chalcopyrite MgSb2Sn by GW (G0W0 from r2SCAN) → theoretical bandgap energy 1.13 eV
CsGeVI6 (C2) by DFT-HSE06 → theoretical bandgap energy 0.61 eV
AcInPuO6 (P-31c) by DFT-HSE06 → theoretical bandgap energy 2.70 eV
As4HgMgPb2 (I-4, #82) by DFT-HSE06 → theoretical bandgap energy 0.00 eV
AuCoGa2La (P4/nmm, #129) by r2SCAN+rVV10 → theoretical bandgap energy 0.00 eV
Co2S (Cmcm, #63), at 6 GPa by vdW-DF2 → theoretical bandgap energy 0.00 eV
CuGaO2 (I-42d) by DFT-HSE06 → theoretical bandgap energy 0.41 eV [measured: CuGaO2 (Pna21): optical gap 1.47 eV (at an unstated temperature, by diffuse reflectance, on a powder)]
CeNp5P6 (C2/m, #12) by DFT-HSE06 → theoretical bandgap energy 0.00 eV
AlGaSc6Si4 (C2/m, #12), -0.8% biaxial strain in the (001) plane by DFT (LDA) → theoretical bandgap energy 0.00 eV
CaIrO3-type GeMgO3 by DFT-HSE06 → theoretical bandgap energy 4.73 eV [measured: GeMgO3 (Pbca): optical gap 5.68 eV (polycrystal, 295 K, diffuse reflectance)]
Ta2PdSe5 (Cmcm) by DFT-HSE06 → theoretical bandgap energy 0.07 eV
BaHfP2 (I-42d) by HSEsol → theoretical bandgap energy 1.56 eV
Ge2MnO7Sr2 (P-42_1m, #113) by DFT-HSE06 → theoretical bandgap energy 3.45 eV [measured: band gap 3.5 eV (powder, diffuse reflectance)]
AlCoGa2Ir2Ti3 (Amm2, #38) by DFT-r2SCAN → theoretical bandgap energy 0.00 eV
GaNO2Zn2 (P6_3mc, #186) by DFT-HSE06 → theoretical bandgap energy 2.51 eV
BaO2Zn (P3_121, #152) by DFT-HSE06 → theoretical bandgap energy 3.97 eV
Ca2MoNiO6 (R3, #146) by r2SCAN+U → theoretical bandgap energy 2.73 eV
Ge4PrRh6 (P-6m2, #187) by DFT-r2SCAN (remark: 4f levels left out) → theoretical bandgap energy 0.00 eV
Mg2Ti3O8 (C2/m) by DFT-HSE06 → theoretical bandgap energy 4.11 eV
Br6Li2NaNp (R3, #146) by DFT-HSE06 → theoretical bandgap energy 3.83 eV
Li8PdO6 (R-3) by DFT-r2SCAN → theoretical bandgap energy 2.14 eV
Sc2OCl2 (C2/m) by DFT-HSE06 → theoretical bandgap energy 0.59 eV
GaGe2InSr2Zn4 (Amm2, #38) by r2SCAN+SOC → theoretical bandgap energy 0.00 eV
Au3InMg (Cm, #8) by DFT-HSE06 → theoretical bandgap energy 0.00 eV